Calculated properties

Task: estimate the r2SCAN result for Fe substituting for Mo in MgMoN2 (P63/mmc) (1 in 8).
Answer: lattice constant a 2.914 Å, lattice constant c 10.49 Å, mean distance from the doped site to its 6 nearest neighbours 2.151 Å and change in volume per atom -0.033 %

Q: What does r2SCAN give for Rb₂ScAgF₆ (#148)?
A: The lattice constant a is 6.265 Å and the lattice constant c is 15.05 Å.

Task: estimate the vdW-DF2 result for BiPS4 (Ibca).
Answer: lattice constant a 11.568 Å, lattice constant b 10.915 Å and lattice constant c 20.487 Å
Measurements on BiPS4 (Ibca) find a = 10.601, b = 11.112, c = 19.661 Å (diffraction, on the paper's own axes).

Task: estimate the r2SCAN result for Ge3Si2C (P3m1).
Answer: lattice constant a 3.693 Å, lattice constant c 18.48 Å, density 4.351 g/cm³, mean distance to the nearest neighbour 2.189 Å, shortest distance from Ge to its first shell of neighbours 2.021 Å and longest distance from Ge to its first shell of neighbours 2.458 Å